First-principles data

crystal  symmetry  functional  result  experimental value
L21 YbPd2Sn  -  DFT-r2SCAN  saturation magnetic polarisation Js 0.063 T; Fermi-level spin polarization -72 %  -
Fr2Cu3SnF12  R-3m  DFT-r2SCAN  saturation magnetic polarisation Js 0.039 T  -
Cr3FeNi12  P4/mmm  DFT-r2SCAN  saturation magnetic polarisation Js 0.97 T; Fermi-level spin polarization 19 %  -
V2MoPt  P4/mmm  DFT-r2SCAN  saturation magnetic polarisation Js 0.36 T; Fermi-level spin polarization 61 %  -
K4Co3F12  C2/m  r²SCAN+U  saturation magnetic polarisation Js 0.22 T  -
V6FeRh  Cmmm  DFT-r2SCAN  saturation magnetic polarisation Js 0.089 T; Fermi-level spin polarization 13 %  -
C40H24F4N2O8Ru2  P-1  r²SCAN+rVV10  saturation magnetic polarisation Js 0.025 T; Fermi-level spin polarization -100 %  -
Li3Tl3VCl8  R-3m  r²SCAN+U+rVV10  saturation magnetic polarisation Js 0.098 T  -
Ca3Cu3(AsO4)4  C2  r²SCAN+U  saturation magnetic polarisation Js 0.033 T  -
Sr2LaTi2O7  Cm  r²SCAN+U  saturation magnetic polarisation Js 0.074 T; Fermi-level spin polarization 84 %  -
ScNi2Pd  P4/mmm  DFT-r2SCAN  saturation magnetic polarisation Js 0.12 T; Fermi-level spin polarization -74 %  -
FePdSi  P4/nmm  DFT-r2SCAN  saturation magnetic polarisation Js 0.58 T; Fermi-level spin polarization -62 %  -
Ta2FeCo9  P4/mmm  DFT-r2SCAN  saturation magnetic polarisation Js 1.03 T; Fermi-level spin polarization -76 %  -
CoPtO4  P2_1/c  r²SCAN+U  saturation magnetic polarisation Js 0.20 T; Fermi-level spin polarization -98 %  -
TlCuMnTe2Se  P2_1/m  r²SCAN+rVV10  saturation magnetic polarisation Js 0.26 T; Fermi-level spin polarization 49 %  -
Y2NiMnO6  C2/m  r²SCAN+U  saturation magnetic polarisation Js 0.54 T  Y2NiMnO6 (P21/c): saturation moment per atom = 0.485 μB (polycrystal, magnetisation at 5 K and 5 T)
CaV4O8  Cm  DFT-r2SCAN  saturation magnetic polarisation Js 0.50 T; Fermi-level spin polarization 100 %  -
FrWF6  C2/c  r²SCAN+U  saturation magnetic polarisation Js 0.073 T  -
MgMnCr2Se6  R3  DFT-r2SCAN  saturation magnetic polarisation Js 0.51 T; Fermi-level spin polarization 99 %  -
Sc3ZrZn4  P4/mmm  DFT-r2SCAN  saturation magnetic polarisation Js 0.030 T; Fermi-level spin polarization 5 %  -
KCeTe4  P4/nbm  r²SCAN+rVV10  saturation magnetic polarisation Js 0.056 T  -
Sr2FeAs2O6  C2/m  r²SCAN+U  saturation magnetic polarisation Js 0.30 T  -
Sc4Al3  P6/mmm  DFT-r2SCAN  saturation magnetic polarisation Js 0.056 T; Fermi-level spin polarization -12 %  -
MnIF2  C2/m  r²SCAN+U+rVV10  saturation magnetic polarisation Js 0.76 T; Fermi-level spin polarization 0.0 %  -
Li4LaCu3F12  Im-3  r²SCAN+U  saturation magnetic polarisation Js 0.11 T; Fermi-level spin polarization -100 %  -
Co2Ga  Pnma  DFT-r2SCAN  saturation magnetic polarisation Js 0.99 T; Fermi-level spin polarization -2 %  -
CsCdPdBr6  C2  r²SCAN+rVV10  saturation magnetic polarisation Js 0.036 T  -
TlPuHF6  P1  DFT-r2SCAN  saturation magnetic polarisation Js 0.31 T  -
CaGe2NbO7  C2  DFT-r2SCAN  saturation magnetic polarisation Js 0.081 T  -
CoPd6Zn5  Immm  DFT-r2SCAN  saturation magnetic polarisation Js 0.15 T; Fermi-level spin polarization -19 %  -
Y5Al2Ge  I4/mcm  DFT-r2SCAN  saturation magnetic polarisation Js 0.029 T; Fermi-level spin polarization 3 %  -
KLi2NpBr6  R3  r²SCAN+U  saturation magnetic polarisation Js 0.15 T  -